Computed values

Q: What does r2SCAN give for Sr2GdRuO6 [P21/c]?
A: The average Bader volume of Sr is 16.6 Å3, the average Bader volume of Gd is 13.9 Å3, the average Bader volume of Ru is 9.7 Å3 and the average Bader volume of O is 13.7 Å3.

Task: estimate the r2SCAN result for intermetallic MoCr$_{2}$ [Cmcm].
Answer: 4d orbital population per Mo atom (occupied states) 5.2, centre of gravity of the occupied Mo 4d states with respect to the Fermi energy -2.84 eV, 3d orbital population per Cr atom (occupied states) 5.0 and centre of gravity of the occupied Cr 3d states with respect to the Fermi energy -2.37 eV

Q: What does HSE06+SOC give for hole transport in x-C2S [P2$_{1}$/c] (remark: The holes are so heavy that they may hop rather than move in bands, which the calculation assumes)?
A: The peak thermoelectric power factor per relaxation time at 300 K is 4.6 ×10¹⁰ W/(m K² s), the peak thermoelectric power factor per relaxation time at 600 K is 5.8 ×10¹⁰ W/(m K² s) and the peak thermoelectric power factor per relaxation time at 900 K is 5.9 ×10¹⁰ W/(m K² s).

Task: estimate the r2SCAN+SOC result for LiScAlBiO$_{6}$ [R3] (uniaxial strain ε = -3% along [1-100]).
Answer: elastic strain energy 6.242 meV per atom and stress along the uniaxial loading direction (positive for tension) -6.135 GPa

Q: What does r2SCAN give for CuScOTe [P4/nmm]?
A: The electron density-of-states effective mass is 5.4 mₑ, the N$_{c}$ at 300 K is 3.1e+20 per cm³, the energy of the next conduction band above the lowest one is 0.00 eV, the hole effective mass m$_{h}$* is 0.47 mₑ, the hole DOS mass m$_{dh}$ is 2.4 mₑ and the effective density of states in the valence band at 300 K is 9.4e+19 per cm³.

Task: estimate the r2SCAN result for Sc3Mg12Zr [P4/mmm].
Answer: CIELAB lightness L* 79, redness (a*) 2, color parameter b* 0.00 and chroma (C*$_{ab}$) 2

Task: estimate the r2SCAN result for scandium(III) oxide [R-3c].
Answer: average phonon frequency of the Sc atoms 286 1/cm and average phonon frequency of the O atoms 423 1/cm

Q: What does r2SCAN+rVV10 give for cubic potassium cesium antimonide?
A: The electron density-of-states effective mass is 0.49 mₑ, the N$_{c}$ at 300 K is 8.7e+18 per cm³, the energy of the next conduction band above the lowest one is 0.67 eV, the hole effective mass m$_{h}$* is 1.2 mₑ, the hole DOS mass m$_{dh}$ is 7.1 mₑ and the effective density of states in the valence band at 300 K is 4.8e+20 per cm³.

Q: What does r2SCAN give for Cu$_{2}$HgGeTeS$_{3}$ [Cm] (remark: without LO-TO splitting)?
A: The top zone-centre optical mode is 351 1/cm.

Q: What does r2SCAN give for intermetallic Ca$_{3}$MgSn$_{12}$ [P4/mmm]?
A: The ε″ (interband, 0.5 eV) is 233, the ε″ (interband, 0.75 eV) is 166, the ε″ (interband, 1 eV) is 79, the ε″ (interband, 1.25 eV) is 53, the ε″ (interband, 1.5 eV) is 38 and the ε″ (interband, 2 eV) is 18.

Q: What does r2SCAN-L give for ZrPtPdZn [I-4m2] (remark: doubtful: it includes the strain energy of another functional's geometry)?
A: The formation energy per atom is -0.77 eV atom⁻¹.

Task: estimate the GAM result for the sodium praseodymium ruthenium hydride NaPrRuH$_{6}$ [F-43m].
Answer: average volume per atom 11.1 A^3/atom

Q: What does r2SCAN+rVV10 give for the (110) surface plane of stannite Cu$_{2}$ZnSiTe$_{4}$ [I-42m] (top layer half a plane of Cu$_{2}$Te$_{2}$, then ZnSiTe$_{2}$)?
A: The tensile surface stress τ averaged over in-plane directions is 0.3 N/m.

Q: What does r2SCAN with HSE06 band edges give for a hydrogen interstitial in weberite-type calcium pyroantimonate (remark: further charges may be stable)?
A: The no. of unpaired e⁻ (charge +1) is 0.00 and the no. of unpaired e⁻ (charge 0) is 1.

Q: What does HSE06 give for the (100) surface plane of MgB$_{2}$S$_{4}$ [I4/m] (slab thickness = 13.5 Å)?
A: The nearest-neighbor distance averaged over all atoms is 2.000 Å, the z$_{max}$ − z$_{min}$ of the slab's atomic positions is 13.00 Å and the shortest interatomic distance is 1.876 Å.

Task: estimate the TPSS result for NbNiPt [Pma2].
Answer: average DOS within approximately ±0.4 eV of the Fermi level 1.204 states/eV per atom, degree of spin polarisation around E$_{F}$ -0.33 % and largest local magnetic moment (spin contribution) 0.277 Bohr magnetons

Task: estimate the r2SCAN+U result for the rubidium strontium manganese fluoride Rb$_{4}$SrMn$_{3}$F$_{12}$ [Im-3m].
Answer: T$_{N}$ 41 K, mean-field critical temperature 65 K, Curie–Weiss temperature -67 K, width of the magnon spectrum 6.7 meV and spin-wave velocity along the fastest direction 2.6 km/s

Q: What does r2SCAN+rVV10 give for Ag$_{3}$P$_{2}$S$_{8}$ [P-3m1]?
A: The average Bader volume of Ag is 17.6 Å3, the average Bader volume of P is 9.9 Å3 and the average Bader volume of S is 29.3 Å3.

Task: estimate the PBEsol result for TiSiSb [P4/nmm].
Answer: bulk modulus B 121 GPa

Q: What does r2SCAN give for the nickel platinum germanide NiPtGe$_{2}$ [P2$_{1}$/m]?
A: The shear modulus μ is 65.2 GPa, the Young's modulus is 172 GPa, the Poisson ratio is 0.31, the density ρ is 11.1 g/cc, the bulk modulus (K) is 153 GPa and the universal anisotropic index is 0.65.

Q: What does r2SCAN+rVV10 give for CsDySiS$_{4}$ [P2$_{1}$2$_{1}$2$_{1}$]?
A: The shear modulus μ is 15 GPa and the Young's modulus is 39 GPa.

Q: What does r2SCAN+rVV10 give for an Au (111) (Fm-3m)/MoS$_{2}$ (0001) (P6$_{3}$/mmc) stack?
A: The minimum interfacial distance is 2.87 Å and the interface dipole is 0.481 eV.

Q: What does r2SCAN+rVV10 give for CaAl$_{2}$Se$_{2}$S$_{2}$ [R-3m]?
A: The density ρ is 3.09 g/cc, the formation energy ΔE$_{cp}$ relative to the most competing phases is 64 meV per atom and the cohesive energy E$_{c}$ is 4.50 eV atom⁻¹.

Task: estimate the r2SCAN result for intermetallic YCoZn [C2/m].
Answer: density of states at the Fermi energy 0.57 per eV per atom

Task: estimate the r2SCAN+rVV10 result for C$_{30}$H$_{18}$N$_{6}$ [P-1].
Answer: [1−10]-direction electron mass 7.5 mₑ

Task: estimate the r2SCAN result for intermetallic HoGa [Pm-3m].
Answer: average volume per atom 22.0 A^3/atom

Q: What does r2SCAN+U give for the nickel iron gallium oxide NiFeGaO$_{4}$ [Imma] (for T = 600 K)?
A: The median mean free path of heat-carrying phonons is 68 nm, the κ-weighted median phonon speed is 3.9 km/s and the median relaxation time of heat-carrying phonons is 13 ps.

Q: What does r2SCAN with independent particles and HSE06's gap give for 1T-HfS2 [P-3m1]?
A: The variation of the optical absorption onset with polarisation is 0.00 eV, the ε$_{∞}$ (IPA) is 7.56, the theoretical maximum solar cell efficiency for a film 30 nm thick is 2.93 % and the optical absorption coefficient α at 589 nm is 0.00 per μm.
As measured, it has an electronic permittivity of 6.2 (in the basal plane).

Task: estimate the r2SCAN result for Sr$_{2}$Ga$_{2}$SiO$_{7}$ [P2$_{1}$] (remark: signs depend on the cell's orientation).
Answer: ionic part of the EO coefficient r$_{63}$ 0.50 pm/V, ionic part of the EO coefficient r$_{52}$ 0.47 pm/V, ionic part of the EO coefficient r$_{32}$ -0.29 pm/V, ionic part of the EO coefficient r$_{22}$ 0.07 pm/V, ionic part of the EO coefficient r$_{41}$ -0.09 pm/V and ionic part of the EO coefficient r$_{61}$ 0.00 pm/V

Task: estimate the r2SCAN+rVV10 result for MnV$_{2}$Se$_{4}$S$_{2}$ [R3m] (for T = 600 K).
Answer: frequency ω at which the normalized cumulative κ$_{L}$ reaches 50% 71 1/cm and frequency ω at which the normalized cumulative κ$_{L}$ reaches 90% 139 1/cm

Task: estimate the r2SCAN result for Zn2InPN4 [Pmn21] (at 300 K).
Answer: cubic force at classical thermal amplitudes (% of harmonic) 14, four-phonon percentage of the total scattering rate of heat-carrying phonons 4 and tunnelling contribution as a percentage of thermal conductivity 1

Task: estimate the HSE06 result for a zinc–zinc defect pair (Zn$_\text{Sn}$–Zn$_\text{Sn}$) in tetragonal rutile stannic oxide (remark: the host may rearrange around Zn_Sn–Zn_Sn(+2); shallow levels aren't counted).
Answer: max. stable charge state 2 e